Within PBEsol, 2H-silver (Ag) is found to have an entropy S at T = 298.15 K of 41.61 J/(mol K). As measured, Ag (Fm-3m) has a standard entropy of 42.56 J/(mol K) (298.2 K, calorimetry).
Within PBEsol, TiMoN2 [P-6m2, No. 187] is found to have an entropy S at T = 298.15 K of 53.64 J/(mol K).
Within PBEsol, rhombohedral Al4C3 [R-3m] (at 20 GPa) is found to have an entropy S at T = 298.15 K of 76.72 J/(mol K). Measurements on Al4C3 (trigonal, R-3m) at ambient pressure find a standard entropy of 89 J/(mol K) (298.15 K).
Within PBEsol, ZrWC2 [P-6m2] is found to have an entropy S at T = 298.15 K of 71.92 J/(mol K).
Within PBEsol, AlB2-type VB2 [P6/mmm] is found to have an entropy S at T = 298.15 K of 30.63 J/(mol K). Measurements on it find a standard entropy of 7.2 cal/(mol K) (298 K).
Within PBEsol, LiBaSb [P63/mmc, No. 194] is found to have an entropy S at T = 298.15 K of 120.51 J/(mol K).
Within PET-OMAD-S (machine-learned potential), Cu3Ni [P-6m2, No. 187] is found to have an entropy S at T = 298.15 K of 121.84 J/(mol K).
Within PBEsol, α-germanium telluride (GeTe) [R3m, No. 160] (at 1.5 gigapascals) is found to have an entropy S at T = 298.15 K of 87.18 J/(mol K). As measured, GeTe (R3m) at ambient pressure has a standard entropy of 21.5 cal/(mol K) (298 K).
Within PBEsol, ordered In0.5Al0.5N [R3m, No. 160] is found to have an entropy S at T = 298.15 K of 33.06 J/(mol K).
akimotoite (magnesium metasilicate) (MgSiO3) [R-3, No. 148] was studied in PBEsol, where its entropy S at T = 298.15 K equals 54.70 J/(mol K). Measurements on it find a standard entropy of 54.013 J/(mol K) (akimotoite, 298 K).
Within PET-OMAD-S (machine-learned potential), BaAuAs [P63/mmc] is found to have an entropy S at T = 298.15 K of 141.69 J/(mol K).
Within PBEsol, ruthenium (Ru) (at 9 gigapascals) is found to have an entropy S at T = 298.15 K of 26.28 J/(mol K). Measurements on Ru (hcp, P63/mmc) at ambient pressure find a standard entropy of 28.9 J/(mol K) (298 K).
B2AlP2Sb [P3m1, No. 156] was studied in PBEsol, where its entropy S at T = 298.15 K equals 110.34 J/(mol K).
IrHg2 [P4/mmm, No. 123] was studied in PBEsol, where its entropy S at T = 298.15 K equals 138.54 J/(mol K).
Within PBEsol, hexagonal close-packed rhenium (Re) is found to have an entropy S at T = 298.15 K of 36.53 J/(mol K). In experiments on Re (P63/mmc), the standard entropy is 36.9 J/(mol K) (298.15 K, evaluated compilation).
Within PET-OMAD-S (machine-learned potential), molybdenum phosphide (MoP) [P-6m2, No. 187] (at 8 gigapascals) is found to have an entropy S at T = 298.15 K of 39.60 J/(mol K).